DFT results

| Compound | Space group | System | Method | Remark | Result | lab value |
|---|---|---|---|---|---|---|
| PrRu₃B₂ | P6/mmm | - | r²SCAN | - | electron phonon coupling lambda 0.63; three lowest branches share of lambda 42 %; superconducting temperature without 4f moments 2.8 K; superconducting temperature anisotropic without 4f moments 4.1 K; superconducting temperature by McMillan's formula without 4f moments 3.3 K; superconducting temperature by Allen and Dynes formula without 4f moments 3.4 K | - |
| tetragonal BaTiO₃(110) on B(112̄0), coincidence cell 2 | - | - | r2SCAN+rVV10 with HSE06 band edges | - | valence offset (film less substrate) -3.74 eV; conduction offset (film less substrate) -2.51 eV | - |
| MoSi2-type OsAl₂ | - | - | r2SCAN with spin–orbit coupling | The undoped crystal's own electrons and holes change the coefficient by 10 μV/K or more up to 10¹⁸ per cm³ at 600 K and up to 10¹⁹ at 900 K, and the second set's often at heavier doping and lower temperature too. Those values hang on the gap, and on giving electrons and holes the same relaxation time. HSE06 gives these bands a gap of 1.05 eV | undoped Seebeck coefficient with scattering by density of states (300 K) 778 μV/K; undoped Seebeck coefficient with scattering by density of states (600 K) 434 μV/K; undoped Seebeck coefficient with scattering by density of states (900 K) 307 μV/K | - |
| Na₂MgSiTe₄ | I4̄2m | on the lattice of Na2MgSiSe4 | GGA-PBEsol | without LO-TO splitting | highest zone-center phonon frequency 365 cm⁻¹ | - |
| AlHfBO₅ | P4/nmm | - | r²SCAN | - | density 5.22 g/cm³; energy above competing phases 249 meV/atom; cohesive energy 6.82 eV/atom | - |
| CuHgInTe3 | C2221 | - | HSE06+D3 | - | volume 30.4 Å³ per atom | - |
| ScMgIr₄ | F4̄3m | - | r²SCAN | - | shear modulus 84.7 GPa; Young's modulus 226 GPa; Poisson ratio 0.33; density 14.1 g/cm³; hydrostatic bulk modulus 224 GPa; universal anisotropy index 0.58 | - |
| vanadium(IV) sulfate | P1 | - | r2SCAN+U | - | volume 12.8 Å³ per atom | - |
| SrMg₂As₂(0001)/BaO(100) | - | - | r2SCAN+rVV10 | - | work of separation 1.05 J/m²; shortest distance across 1.97 Å; interface dipole 2.32 eV | - |
| La₂Fe₂Si₂B | C2/m | - | r²SCAN | - | electrons per atom (filled shells, La 5d) 2.2; band centre from the Fermi level (filled shells, La 5d) -2.58 eV; electrons per atom (filled shells, La 4f) 0.2; band centre from the Fermi level (filled shells, La 4f) -1.83 eV; electrons per atom (filled shells, Fe 3d) 6.9; band centre from the Fermi level (filled shells, Fe 3d) -2.13 eV | - |
| Ca₃Ag₆In₅ | Immm | - | r²SCAN | - | formation energy -0.34 eV per atom | - |
| NaBeCrSe3 | Cmcm | - | r²SCAN | - | distance to the next valence band of its spin 0.00 eV | - |
| Sr₂Rh₃IrSb₄ | P4̄m2 | - | r²SCAN | - | states at Fermi level with spin-orbit coupling 0.49 per eV per atom | - |
| manganese(II) phosphide | C2/m | - | r²SCAN | - | volume 13.6 Å³ per atom | - |
| Ba2In3Sn4 | Cmce | - | r²SCAN | - | mean Bader charge (Ba) 1.21 e; mean Bader charge (In) -0.03 e; mean Bader charge (Sn) -0.58 e | - |
| SrPt₃As | I4mm | - | r²SCAN | - | permittivity at 633 nm (ε1) -1.2; permittivity at 633 nm (ε2) 17 | - |
| InP(100) covered by Ta₂Ni | - | - | r2SCAN with HSE06 band edges | this method failed its lab check | electron barrier 0.43 eV; hole barrier 0.91 eV | - |
| barium metasilicate | P2₁2₁2₁ | - | HSE06 | - | lattice constant a 4.581 Å; lattice constant b 5.627 Å; lattice constant c 12.56 Å | a = 4.58, b = 5.611, c = 12.431 Å (XRD, on the paper's own axes) |
| CoPd3 | R-3m | - | r2SCAN with spin–orbit coupling | - | orbital moments (spins along c, Co) 0.108 μB | - |
| YCuHfS₄ | Imma | n-type conduction | HSE06 with spin–orbit coupling | - | highest power factor over relaxation time (with a coefficient of at least 100 microvolt per K, 300 K) 2.2 ×10¹⁰ W/(m K² s); highest power factor over relaxation time (with a coefficient of at least 100 microvolt per K, 600 K) 6.2 ×10¹⁰ W/(m K² s); highest power factor over relaxation time (with a coefficient of at least 100 microvolt per K, 900 K) 16 ×10¹⁰ W/(m K² s) | - |
| CaLa2Cu6 | P6/mmm | - | r²SCAN | - | London penetration depth without defects in r2SCAN, with any correction for spin-orbit coupling 55 nm; coherence length without defects in r2SCAN, with any correction for spin-orbit coupling 926 nm; product of λ and the phonons' mean square energy 64.5 meV²; logarithmic mean energy of the phonons that couple in r2SCAN, with any correction for spin-orbit coupling 9.2 meV | - |
| Ca₃ZnO | Cmcm | (100) facet | r²SCAN | - | work function 2.85 eV | - |
| RbYHg₂F₈ | C2/m | - | r2SCAN with spin–orbit coupling | - | valence spin splitting 0.00 meV; valence spin splitting coefficient α 0.00 eV Å; conduction spin splitting 0.00 meV; conduction spin splitting coefficient α 0.00 eV Å | - |
| C8H18N12 | P-1 | - | r2SCAN+rVV10 | - | energy above hull 212 meV/atom; cohesive energy 4.28 eV/atom; density 1.47 g/cm³ | - |